When Cs2PtF6 (P-3m1) is measured, the refractive index is 1.568 (powder, at 589 nm, in the basal plane, grain immersion in white light) and the refractive index is 1.542 (powder, at 589 nm, along c, grain immersion in white light). We ran r2SCAN shifted to the HSE06 gap on Cs2PtF6 (No. 164) and found that its RI at 589 nm (polarization ⊥ c) is 1.63 and its index of refraction for c-polarized light (589 nm) is 1.60. In experiments on Al2O3 (R-3c), the volume is 8.47 Å³/atom (diffraction). When Rh2O3(II)-type Al2O3 is calculated with r2SCAN, the volume is 8.3 A^3/atom. When Zr4CSb2N (No. 164) is calculated with r2SCAN, the shortest Zr–N bond length is 2.31 angstrom, the shortest Zr–C bond length is 2.35 angstrom and the shortest Zr–Sb bond length is 2.97 angstrom. When CB electrons in CaSn(AsO4)2 (No. 12) is calculated with HSE06 + SOC, the thermopower S with 1e+18 carriers/cm³ at 900 K is -539 μV/K, the thermopower S with 1e+19 carriers/cm³ at 900 K is -342 μV/K and the thermopower S with 1e+20 carriers/cm³ at 900 K is -160 μV/K. When Ir3Ge2 (No. 63) is calculated with r2SCAN, the shortest Ir–Ge bond length is 2.45 angstrom. We ran r2SCAN on ZrTa2B4 (No. 71) and found that its unscreened plasma frequency is 4.06 eV, its rms band velocity at the Fermi level is 7.06 ×10⁵ m/s, its ρ0 × λ is 22.5 ×10⁻¹⁶ Ω m², its smallest intraband plasma frequency is 3.90 eV, its largest principal plasma frequency is 4.37 eV and its best-axis ρλ is 19.0 ×10⁻¹⁶ Ω m². When a substitutional cerium impurity at the terbium site (Ce_Tb) in Rb2TbScTe4 (No. 10) is calculated with r2SCAN+rVV10 with HSE06 band edges, the no-phonon line energy for electron trapping by the defect in charge state +1 is 1.46 eV, the relaxation energy E_rel (electron capture, initial charge +1) is 0.34 eV, the average phonon energy for electron capture in charge state +1 is 17 meV, the lower-bound estimate of the Huang–Rhys parameter S for electron trapping in charge state +1 is 20.3, the configuration-coordinate crossing-point barrier for electron capture by the +1 charge state is 0.92 eV and the luminescence band maximum for radiative capture of an electron by the defect with charge +1 is 1.12 eV. When a substitutional fluorine impurity at the oxygen site (F_O) in smirnite (Bi2O2(TeO3)) (4c site at fractional coordinates (0.21, 0.25, 0.35), growth optimized for forming this defect) is calculated with r2SCAN+rVV10 with HSE06 band edges, the formation energy with the Fermi level at midgap is -0.37 eV.